Laboratory data

- KCdAu3C6N6 (P312, 17 atoms per cell, 300 K, diffraction): unit cell volume (experimental) 335.2 Å³, or 19.72 Å³ per atom
- KCrS2 (F5_1, R-3m, hexagonal axes, Z = 3): unit cell volume (experimental) 237.6 Å³, or 19.80 Å³ per atom